{"formula": "C₁₆H₂₄I₄CuN₂", "sg": "C2", "xc": "rVV10", "remark": "doubtful: the gap is so narrow that the bands may be inverted", "harmonic mean of the directional hole effective masses [m0]": 3.871}
{"formula": "Na2BaTi2Si4O14", "sg": "Ima2", "xc": "r²SCAN", "band-gap shift per unit pressure [meV/GPa]": 13.3, "computed volumetric deformation potential of the energy gap [eV]": -1.18, "computed hydrostatic deformation potential of the lowest direct gap (dE/d ln V) [eV]": -1.41, "incompressibility K [GPa]": 88.6}
{"formula": "LaGaBi₂", "sg": "P6/mmm", "xc": "r²SCAN+rVV10", "number of electrons in occupied 5d states per La atom": 2.1, "number of electrons in occupied 4f states per La atom": 0.2, "occupied La 4f band centre relative to EF [eV]": -1.23, "number of electrons in occupied 4s states per Ga atom": 1.1, "occupied Ga 4s band centre relative to EF [eV]": -6.41, "number of electrons in occupied 4p states per Ga atom": 2.0}
{"formula": "MnCo₂Zn₃", "sg": "Cmmm", "xc": "GGA-PBEsol", "mean density of states in a window of roughly ±0.2 eV centred on EF [states/eV per atom]": 0.862, "spin polarization P close to the Fermi level [%]": -56.97, "largest local spin magnetic moment μ_spin [Bohr magnetons]": 2.901}
{"formula": "BaSnP", "sg": "P4/nmm", "xc": "r²SCAN+rVV10", "electronic density of states at the Fermi level N(EF) [per eV per atom]": 0.34}
{"formula": "TlAgUSe₃", "sg": "Cmcm", "xc": "r²SCAN+rVV10", "E above hull [meV/atom]": 0.0, "cohesive energy [eV per atom]": 4.24, "ρ [g/cm3]": 8.14}
{"formula": "CsAgHfTe3", "sg": "P21/m", "case": "Hf on Ag's site", "xc": "r²SCAN+rVV10 with HSE06 band edges", "ZPL (e⁻ capture at q = +2) [eV]": 0.60, "lattice relaxation energy for electron capture by the +2 charge state [eV]": 0.34, "mean phonon energy Eph for capture of an electron by the +2 charge state [meV]": 10, "S (Huang–Rhys, lower bound) for e⁻ capture at q = +2": 32.9, "classical barrier height Eb for radiationless electron capture at defect charge +2 [eV]": 0.05}
{"formula": "YBiO₃", "sg": "Pnma", "measured": "YBiO3 (defective fluorite-type cubic, Fm-3m): smallest direct gap = 3.6 eV (film, spectroscopic ellipsometry and optical transmission)", "xc": "r²SCAN + spin-orbit coupling", "r2SCAN+SOC band gap [eV]": 2.95}
{"formula": "B20 PtAl", "case": "biaxial ε∥ = -0.8%, (111) plane", "xc": "CHGNet 0.3.0 (machine-learned potential)", "min. optical phonon freq. at Γ (imag. as negative) [cm^-1]": 54.58}
{"formula": "Ca₂MgZn₄Ge₃", "sg": "P-4m2", "xc": "r²SCAN", "compression modulus [GPa]": 64}
{"formula": "Zr5Sn2Ge2", "sg": "Cmce", "xc": "r²SCAN", "electronic density of states at the Fermi level N(EF) [per eV per atom]": 0.62}
{"formula": "Ca₃Fe₂O₅Br₂", "sg": "I4/mmm", "xc": "r²SCAN+U+rVV10", "magnetic moment [μB/atom]": 0.00}
{"formula": "Ba₂MgTe₃O₁₂", "sg": "R-3m", "xc": "r²SCAN", "effective mass of holes in the a–b plane [m0]": 4.9, "mh* along c [m0]": 1.6}
{"formula": "Pb₂Sn₂Se₂TeS", "sg": "Pmm2", "xc": "GGA-PBEsol", "ΔHf [eV per atom]": -0.43}
{"formula": "KLiMgS₂", "sg": "C2/m", "xc": "r²SCAN", "average QTAIM charge of K [e]": 0.83, "average QTAIM charge of Li [e]": 0.87, "average QTAIM charge of Mg [e]": 1.67, "average QTAIM charge of S [e]": -1.68}
{"formula": "CsTmMo₂O₈", "sg": "P-3m1", "xc": "r²SCAN", "ΔHf [eV per atom]": -2.65}
{"formula": "TiRu2Ge", "sg": "Fm-3m", "case": "(110) surface, 10.6 Å film", "xc": "GGA-PBEsol", "work function Φ [eV]": 4.44}
{"formula": "In₃Te₂Se₂", "sg": "C2/m", "xc": "r²SCAN+rVV10", "unscreened Drude plasma energy [eV]": 3.47, "minimum unscreened plasma energy over polarizations [eV]": 2.53, "lowest plasmon energy [eV]": 14.99, "interband absorption edge [eV]": 0.39, "absorptance averaged over the solar spectrum in the opaque limit [%]": 61, "daylight transmission at 10 nm thickness [%]": 47}
{"formula": "ordered Zr₀.₅Ti₀.₅Co", "sg": "Fm-3m", "xc": "r²SCAN", "magnetic moment [μB/atom]": 0.47}
{"formula": "CaLa₂CoO₆", "sg": "P-1", "xc": "r²SCAN+U", "electron effective mass for density of states calculations [m0]": 11, "effective density of states in the conduction band at 300 K [per cm³]": 8.7e+20, "gap to the next-higher conduction band in the same spin channel [eV]": 0.00, "energy offset to the CBM of the other spin channel [eV]": 0.00, "hole effective mass mp* [m0]": 4.3, "density-of-states mass md* for holes [m0]": 4.1}
{"formula": "La2RhPt3Ge4", "sg": "P-4m2", "xc": "r²SCAN", "number of electrons in occupied 5d states per Pt atom": 8.9, "occupied Pt 5d band centre relative to EF [eV]": -4.10, "number of electrons in occupied 4s states per Ge atom": 1.4, "occupied Ge 4s band centre relative to EF [eV]": -9.22, "number of electrons in occupied 4p states per Ge atom": 2.7, "occupied Ge 4p band centre relative to EF [eV]": -3.77}
{"formula": "trigonal tellurium", "case": "(0001) surface, 4.0 Å thin film", "xc": "GGA-PBEsol", "average nearest-neighbour interatomic distance [angstrom]": 2.588, "extent of the slab's atomic coordinates along the surface normal [angstrom]": 1.572, "separation of the closest pair of atoms [angstrom]": 2.588}
{"formula": "V₅Ru₂", "sg": "C2/m", "xc": "r²SCAN", "G-modulus [GPa]": 108, "Young's modulus [GPa]": 282, "Poisson ratio": 0.31, "ρ [g/cm3]": 8.23, "incompressibility K [GPa]": 245, "universal elastic anisotropy index": 0.26}
{"formula": "SnGeSiO₆", "sg": "P312", "xc": "r²SCAN", "Vzz at the Si nucleus [×10²¹ V/m²]": 0.42, "quadrupole asymmetry parameter for silicon": 0.00, "Vzz at the O nucleus [×10²¹ V/m²]": -11.2, "quadrupole asymmetry parameter for oxygen": 0.36, "O quadrupolar coupling constant CQ (absolute value) [MHz]": 6.90, "highest NQR transition frequency for O [MHz]": 2.02}